Calculated properties

We ran r2SCAN meta-GGA on the C_N defect in AgH3NBr (P21/m) (1 in every 12 substituted) and found that its length of lattice vector a is 4.248 Å, its unit-cell parameter b is 5.860 Å, its lattice parameter c is 6.849 Å, its mean dopant-site bond length (CN = 3) is 1.084 Å and its volume change per atom is -0.091 %.
We ran r2SCAN meta-GGA on RuSb (Pnma) and found that its Ru rms displacement from equilibrium along a, ⟨u_a²⟩^(1/2), at 298 K is 0.067 Å, its root-mean-square displacement of ruthenium atoms along b at 298 K is 0.092 Å, its u_rms,∥c(Ru, 298 K) is 0.074 Å, its Sb rms displacement from equilibrium along a, ⟨u_a²⟩^(1/2), at 298 K is 0.077 Å, its root-mean-square displacement of antimony atoms along b at 298 K is 0.071 Å and its u_rms,∥c(Sb, 298 K) is 0.075 Å.
We ran SevenNet-0+D3(BJ) (machine-learned potential) on an isolated sheet of Na2PdCl6 (R-3) (number of layers: 4) and found that its energy of cleavage is 0.29 J m⁻².
When Sc4CoPd2Zn (R-3m) is calculated with mBEEF, the DOS near E_F (about ±0.2 eV) is 0.575 states/eV per atom.
We ran r2SCAN meta-GGA on γ-Ni2SiO4 and found that its incompressibility is 230 GPa. In experiments on it, the bulk modulus is 233 GPa (single crystal, single-crystal X-ray compression).
We ran HSEsol on the v_Mn^{0} defect in ScMnFe4 (F-43m) (supercell of 24 atoms) and found that its DOS near E_F (about ±0.4 eV) is 0.559 states/eV per atom, its degree of spin polarisation around E_F is -59.10 %, its cell spin magnetic moment is 50.9 Bohr magnetons and its maximum atom-resolved spin moment is 3.945 Bohr magnetons.
When the N_i defect in Sr3P6O6N8 (P-3) (in equilibrium with the competing phases the host would decompose into) is calculated with r2SCAN with HSE06 band edges (remark: further charges may be stable), the formation energy (charge +1, Fermi level at VBM) is 3.78 eV, the formation energy (charge 0, Fermi level at VBM) is 5.64 eV, the formation energy (charge -1, Fermi level at VBM) is 7.34 eV and the formation energy (charge -3, Fermi level at VBM) is 11.71 eV.
We ran rSCAN on Na2TeBr6 (Fm-3m) and found that its theoretical band gap E_g is 2.00 eV.
We ran r2SCAN+rVV10 on Co3PtSe8 (C2/m) and found that its plasma energy is 3.74 eV, its root-mean-square Fermi velocity is 4.44 ×10⁵ m/s, its ρλ is 16.8 ×10⁻¹⁶ Ω m², its ħω_p,min is 2.90 eV, its largest principal plasma frequency is 4.15 eV and its ρ_0λ along the best axis is 14.0 ×10⁻¹⁶ Ω m².
We ran r2SCAN+rVV10 on Tl3LaPu2Se6 (C2/m) and found that its m_e* along a is 12 m_e and its electron m* (∥ b) is 39 m_e.
We ran r2SCAN meta-GGA on LiCu (Fd-3m) and found that its ρ is 4.68 g/cm3, its E_compound − E_competing phases is 42 meV per atom, its atomization energy per atom is 2.73 eV/atom and its electronic DOS g(E_F) is 0.35 per eV per atom.
When YSc4Ru5 (P4/mmm) is calculated with r2SCAN meta-GGA, the real part of the relative permittivity at 633 nm is 3.7 and the imaginary dielectric function ε_2(633 nm) is 8.9.